Simulation summary

BPS4 in I-4 by r2SCAN -> mean electron effective mass 1.95 electron masses
GeO₂ in I4₁/amd, #141 by r2SCAN -> mean electron effective mass 0.30 electron masses
zinc oxide ZnO in F-43m, #216 by PBEsol -> mean electron effective mass 0.12 electron masses [experiment: ZnO (P63mc): electron mass 0.3 m_e]
ordered AlAs₀.₅Sb₀.₅ in P-4m2, #115 by r2SCAN -> mean electron effective mass 0.19 electron masses
InAl₂P₂N in I-4m2, #119 by LDA -> mean electron effective mass 0.09 electron masses
BiSbSeTe₂, 2D sheet, in-plane ε_xx = ε_yy = +3% by r2SCAN+D3(BJ) -> mean electron effective mass 0.10 electron masses
B1 BaSe, external pressure of 3 GPa by GLLB-SC -> mean electron effective mass 0.40 electron masses
ordered In₀.₅Ga₀.₅N in Cm, #8 by PBE -> mean electron effective mass 0.07 electron masses
tetragonal rutile SnO₂, (001) biaxial strain, ε = -1.5% by mBJ -> mean electron effective mass 0.29 electron masses [experiment: unstrained SnO2 (P42/mnm): electron mass 0.3 m_e (density-of-states)]
zuktamrurite (FeP₂) by PBEsol -> mean electron effective mass 1.16 electron masses
zinc telluride ZnTe in F-43m, #216, uniaxially strained by +1% along [111] by PBE+D3 -> mean electron effective mass 0.08 electron masses [experiment: unstrained ZnTe (F-43m): electron mass 0.124 m_e]
CdCSe3 in R-3c by PBEsol (remark: doubtful: the gap is so narrow that the bands may be inverted) -> mean electron effective mass 0.28 electron masses
gallium aluminum phosphide GaAl₂P₃ in I-4m2, #119, uniaxially strained by +1.6% along [001] by WC -> mean electron effective mass 0.34 electron masses
β-InSe in P63/mmc by r2SCAN+rVV10 -> mean electron effective mass 0.13 electron masses [experiment: InSe (phase not stated): electron mass 0.143 m_e]
lithium barium antimonide LiBaSb in P-6m2, #187 by r2SCAN+rVV10 -> mean electron effective mass 0.47 electron masses
chalcopyrite AgInS₂ in I-42d, #122 by r2SCAN -> mean electron effective mass 0.15 electron masses
B1 MgO by r2SCAN -> mean electron effective mass 0.37 electron masses
strontium phosphide SrP₃ in C2/m, #12 by r2SCAN -> mean electron effective mass 0.42 electron masses